Simulation summary

r²SCAN run on CsScSn2F8 (P-1) finished: average partial charge on cesium by Bader partitioning = 0.93 e, average partial charge on scandium by Bader partitioning = 2.26 e, average partial charge on tin by Bader partitioning = 1.58 e, average partial charge on fluorine by Bader partitioning = -0.79 e
r2SCAN+D3(BJ)-ATM run on Li5PS (P4/mmm), +0.8% [001] uniaxial strain finished: lowest q = 0 optical phonon frequency ν_opt (minus sign if imaginary) = 173.5 1/cm, average electronic part of the relative permittivity = 5.192, directionally averaged long-wavelength refractive index = 2.279, birefringence (n_e − n_o) = -0.011
r²SCAN run on B4CrY(100) surface (Pbam), outermost layer B (out of YCrB2), subsurface B, YCrB (out of YCrB2) and B finished: surface formation energy = 3.1 J/m²
r2SCAN+rVV10 run on BaCaOSb2Sr2 (I4mm), calculated at 600 K finished: median mean free path of heat-carrying phonons = 12 nm, median group velocity of heat-carrying phonons = 2.1 km s⁻¹, median τ of heat-carrying phonons = 5.1 ps
r2SCAN+rVV10 run on Ba2Li3Se6U (C2/m) finished: magnetic moment per atom = 0.0 Bohr magnetons per atom
r²SCAN run on Ta3Nb4Ru6 (R-3m) finished: D_calc = 11.99 g/cm3, average nearest-neighbor distance = 2.621 angstrom, unit-cell parameter a = 5.279 angstrom, lattice parameter c = 26.17 angstrom, average distance from the Ru site to its 12 nearest neighbors = 2.787 angstrom
r²SCAN run on OScTaZr2 (P4/mmm) finished: CIELAB lightness L* = 81, a* (CIELAB colour) = -1, b* value = 2, C* = 3
PET-OMat-S (machine-learned potential) run on ilmenite-type LN, strained +1.5% in shear between [1-100] and [11-20] (remark: without LO-TO splitting) finished: top zone-centre optical mode = 752 1/cm [observed: unstrained LiNbO3 (R-3): highest zone-centre phonon 738 cm⁻¹ (powder, Raman scattering)]
r2SCAN+D3(BJ) run on CdI2 (P-3m1), sheet, 4 layers finished: cleaving energy = 0.2 J/m²
r2SCAN shifted to the HSE06 gap run on AsBaO5Sc (C2/c) finished: photon energy hν at the 1 per micron onset of direct absorption = 5.15 eV, calculated optical absorption onset relative to E_g = 0.36 eV, photon energy hν at the 10 per micron onset of direct absorption = 6.34 eV, coefficient of direct absorption for 589 nm light = 0.00 per μm, maximum theoretical PV efficiency for a 0.5-micrometer-thick absorber (direct absorption only) = 0.0 %
r2SCAN+rVV10 run on CdHgS2 (Pmn21), calculated at 300 K finished: single-grain lattice thermal conductivity κ_l (a axis, 100 nm grain) = 1.1 W/m-K, κ_L ∥ b (within one 100 nm grain) = 0.58 W/m-K, lattice thermal conductivity along the c axis within a single 100 nm grain = 0.86 W/m-K
r2SCAN shifted to the HSE06 gap run on ClGaO3Sr2 (P4/nmm) finished: long-wavelength limit of the optical refractive index n_∞ = 1.85, optical dielectric constant = 3.41, optical constant n at 589 nm = 1.88, birefringence in the long-wavelength limit = 0.012, birefringence at a wavelength of 589 nm = 0.015, constringence = 42
r²SCAN run on C2GaTi3 MAX phase, calculated at 600 K finished: median mean free path of heat-carrying phonons = 14 nm, median group velocity of heat-carrying phonons = 3.9 km s⁻¹, median τ of heat-carrying phonons = 3.6 ps
r²SCAN run on IrV5 (Cmmm) finished: intrinsic resistivity at 300 K = 13 uOhm cm
r²SCAN run on 2H-silicon carbide (P63mc), ε_biax = -0.75% in the (11-20) plane finished: average volume per atom = 10 Å³/atom [observed: unstrained SiC (P63mc): volume 10.34 Å³/atom (diffraction)]
r²SCAN run on C2NbV2 (R-3m) finished: average volume per atom = 11 Å³/atom
r²SCAN run on NbPd4Al5 (P4/mmm) finished: N_4d(E_F) of Nb in states/(eV·Nb atom) = 0.79, N_4d(E_F) of Pd in states/(eV·Pd atom) = 0.19, N_3p(E_F) of Al in states/(eV·Al atom) = 0.25
GGA-PBEsol run on Ca2I6LiNa (R3) finished: m_h* (harmonic average over directions) = 0.734 m₀
r²SCAN run on Zr6PtAs2 (P-62m) finished: bulk modulus B_0 = 134 GPa
r²SCAN run on Au10CaGa2 (Fmmm) finished: ρλ along the worst axis = 22.0 ×10⁻¹⁶ Ω m²
MACE-MPA-0 (machine-learned potential) run on Ag2AlZn5 (I4/mmm) finished: Voigt–Reuss–Hill shear modulus = 16.26 GPa, isotropic Young's modulus in the Voigt–Reuss–Hill (VRH) scheme = 45.39 GPa, elastic constant C11 = 93.59 GPa, elastic constant C12 = 66.35 GPa, elastic constant C13 = 59.03 GPa, elastic constant C33 = 99.33 GPa
r2SCAN+rVV10 run on amorphous Mg28Ta26Hf24Al22 oxide (remark: a learned potential made the glass) finished: material density = 6.736 g/cm3, E = 129.520 GPa, mean number of nearest neighbours around a cation = 5.529, avg. bond length = 2.003 angstrom, formation energy = -3.239 eV/atom
r²SCAN run on Rh5Cu (P-3m1) finished: photon-energy span of the hyperbolic band = 0.00 eV, CIE 1976 a,b chroma = 3, lightness in CIE L*a*b* colour space = 91, CIELAB a* = 1, yellowness (b*) = 3, smallest principal plasma frequency ħω_p = 6.18 eV
PBEsol+SOC run on Fe2In5Zr (I4/mmm) finished: electronic density of states near the Fermi level (within about 0.2 eV) = 0.912 states/eV per atom, maximum local spin moment = 2.230 μ_B, maximum absolute site-resolved orbital moment m_orb = 0.108 μ_B